DFT results

Compound; Symmetry; System; Functional; Remark; Result; experiment
MgTe; F-43m; -; GW (G0W0 from PBEsol); -; computed minimum direct band gap 3.664 eV; band gap 3.4 eV (zincblende, direct, low temperature)
BaBe2Si2; I4/mmm; -; r²SCAN; -; "width of the hyperbolic energy window 0.00 eV; C*ab 7; CIE 1976 lightness (L*) 71; red–green coordinate a* 2; b* color value (+ yellow, − blue) -7; minimum plasma frequency over polarization directions 2.30 eV"; -
CuInCl2; I-4m2; -; r²SCAN; -; "ρ_calc 4.41 g cm⁻³; energy above the convex hull of competing phases 193 meV per atom; atomisation energy per atom 2.98 eV per atom"; -
HfTiInC; P63mc; -; r²SCAN+rVV10; -; "flat-surface solar absorptance 48 %; localized surface plasmon resonance quality factor −ε1/ε2 at 633 nm 0.00; power reflection coefficient at 633 nm 50 %; variation of reflectance R with polarisation at 633 nm 5 points"; -
UAsTe; P4/nmm; -; r²SCAN; the magnetic order is undecided; magnetization M 0.85 μB/atom; UAsTe (I4/mmm): saturation moment per atom 0.43 μB (magnetization)
half-Heusler MgNiSb; -; -; LAK; -; "electronic DOS in a window of about ±0.2 eV centered on the Fermi energy 0.481 states/eV per atom; mean magnitude of the group velocity on the Fermi surface 6.749 10⁵ m/s"; -
TiCd; P4/nmm; +1% biaxial strain in the (001) plane; vdW-DF-C09; -; computed band gap 0.00 eV; -
D03 Cu3Al; -; at 15 gigapascals; r²SCAN; -; "lattice constant a 5.626 Å; ρ_calc 8.119 g cm⁻³; average nearest-neighbor distance 2.436 Å; shortest Al–X distance (X in the first shell) 2.436 Å; largest Al–ligand distance in the first coordination shell 2.436 Å; (V − V0)/V0 -7.867 %"; Cu3Al (Fe3Al type (D0_3), Fm-3m) at ambient pressure: a = 5.832 Å
antifluorite Mg2Ge; Fm-3m; -; LDA; -; mean atomic volume 20.9 Å^3/atom; -
LiYZnN2; P3m1; temperature: 300; Boltzmann equation in r²SCAN; -; "average κL (r2SCAN, 300 K) 9.9 W m-1 K-1; 300 K lattice thermal conductivity (LTC) in the lowest-κ direction from r2SCAN Boltzmann transport calculations 9.79 W m-1 K-1; ratio of maximum to minimum directional lattice thermal conductivity at 300 K from the Boltzmann transport equation with the r2SCAN functional 1.02; mean relative phonon linewidth at 300 K (BTE, r2SCAN) 2.2 %; relative coherence contribution to the lattice thermal conductivity at 300 K (BTE, r2SCAN) 2 %"; -
ordered Na0.5Li2.5Sb; P3m1; -; BLYP+D3(BJ); -; "hole effective mass (harmonic mean over directions) 0.522 m_e; alloy formation enthalpy from the P63/mmc parent compounds Na3Sb and Li3Sb 20.34 meV per atom"; -
Mg(OH)2; Pmc21; -; r²SCAN+rVV10; -; magnetization M 0.00 μB/atom; -
BiGaO3; R3c; -; r²SCAN+rVV10; -; "ρ_calc 9.05 g cm⁻³; energy above the convex hull of competing phases 27 meV per atom; atomisation energy per atom 4.52 eV per atom"; -
ε-TaN; P-62m; at 9 gigapascals; GGA-PBEsol; -; "electronic DOS in a window of about ±0.2 eV centered on the Fermi energy 0.092 states/eV per atom; intraband plasma frequency ωp (isotropic average) 3.317 eV; in-plane Drude plasma frequency 3.319 eV; intraband plasma frequency ωp (E ∥ c) 3.313 eV; direction-averaged resistivity scaling figure of merit (ρ0λ) 34.08 10⁻¹⁶ Ω m²; (ρλ)_ab 33.06 10⁻¹⁶ Ω m²"; -
ThSe2; Pnma; -; Boltzmann equation in PBEsol; -; mean κL at 300 K (BTE, PBEsol) 1.58 W m-1 K-1; -
NaSbSCl2; Cmcm; gap: HSE06, wavelength: 589, thickness: 500; r²SCAN with independent particles and HSE06's gap, at 589 nm; -; "refractive index at 589 nm (for photon energies below the direct gap) 2.00; refractive-index anisotropy Δn at 589 nm (when below the direct energy gap) 0.257"; -